DFT results

With hybrid DFT (HSE06), we obtain for Tl3MnCl5 (space group I4/mcm) a highest Mn on-site moment magnitude within atom-centered spheres of 4.32 μB.
With hybrid DFT (HSE06), we obtain for Cu1 Mg9 O10 (space group C2/m, #12) a highest Cu on-site moment magnitude within atom-centered spheres of 0.77 μB.
With hybrid DFT (HSE06), we obtain for Ag2 F5 Rb1 (space group C2/c, #15) a highest Ag on-site moment magnitude within atom-centered spheres of 0.59 μB and a highest F on-site moment magnitude within atom-centered spheres of 0.10 μB.
With hybrid DFT (HSE06), we obtain for Ni1 O4 Pt1 (space group I41md, #109) a highest Ni on-site moment magnitude within atom-centered spheres of 1.12 μB, a highest Pt on-site moment magnitude within atom-centered spheres of 0.33 μB and a highest O on-site moment magnitude within atom-centered spheres of 0.24 μB.
With hybrid DFT (HSE06), we obtain for GdMnGe2O7 (space group Cmme) a highest Gd on-site moment magnitude within atom-centered spheres of 6.90 μB and a highest Mn on-site moment magnitude within atom-centered spheres of 3.33 μB.
Calculations on AgBiMnCl6 (space group P-31c) with hybrid DFT (HSE06) yield a highest Mn on-site moment magnitude within atom-centered spheres of 4.50 μB.
With hybrid DFT (HSE06), we obtain for Ni1 O8 P2 V1 (space group P21/m, #11) a highest Ni on-site moment magnitude within atom-centered spheres of 1.72 μB and a highest V on-site moment magnitude within atom-centered spheres of 0.78 μB.
Calculations on RbCr3O8 (space group C2/m) with hybrid DFT (HSE06) yield a highest Cr on-site moment magnitude within atom-centered spheres of 2.36 μB.
With hybrid DFT (HSE06), we obtain for NbVO4 (space group C2221) a highest V on-site moment magnitude within atom-centered spheres of 1.54 μB.
With hybrid DFT (HSE06), we obtain for Cu1 Ni1 O8 S2 (space group P21/c, #14) a highest Ni on-site moment magnitude within atom-centered spheres of 1.75 μB and a highest Cu on-site moment magnitude within atom-centered spheres of 0.79 μB.
Calculations on CoCrPaO6 (space group P-1) with hybrid DFT (HSE06) yield a highest Co on-site moment magnitude within atom-centered spheres of 2.59 μB and a highest Cr on-site moment magnitude within atom-centered spheres of 0.88 μB.
Calculations on Mg1 Mn1 O3 (space group Pnma, #62) with hybrid DFT (HSE06) yield a highest Mn on-site moment magnitude within atom-centered spheres of 2.58 μB. When Mg1 Mn1 O3 (R-3) is measured, the ordered moment is 2.527 μB (for Mn, 3 K, powder neutron diffraction).
With hybrid DFT (HSE06), we obtain for Li4 Mn1 O12 W3 (space group P2, #3) a highest Mn on-site moment magnitude within atom-centered spheres of 4.15 μB.
Calculations on Na2Cu(NO3)4 (space group P21/c) with hybrid DFT (HSE06) yield a highest Cu on-site moment magnitude within atom-centered spheres of 0.75 μB.
Calculations on Cl6 Fe1 Ir1 (space group P-31c, #163) with hybrid DFT (HSE06) yield a highest Fe on-site moment magnitude within atom-centered spheres of 4.10 μB.
With hybrid DFT (HSE06), we obtain for Ba2 Ni1 O6 Ta1 (space group Fm-3m, #225) a highest Ni on-site moment magnitude within atom-centered spheres of 1.38 μB.